First-principles data

We ran PBE+D3(BJ) on InAlP2 in P-4m2 (+2.4% biaxial strain in the (100) plane) (remark: doubtful) and found that its electron effective mass is 0.19 m₀.
In experiments on SbF3 (Ama2), the optical gap is 4.3 eV (UV-vis-NIR absorption edge). When SbF3 in Ama2 is calculated with HSE06 with spin-orbit coupling, the HSE06 single-axis weight of the spin polarisation at the bottom of the conduction band is 100 %, the CBM spin splitting (HSE06) is 246 meV, the HSE06+SOC band gap is 5.58 eV, the uniaxial share of the spin texture around the valence band maximum, calculated with HSE06 is 69 %, the VBM spin splitting (HSE06) is 20 meV and the αR (CBM, HSE06) is 1.11 eV Å.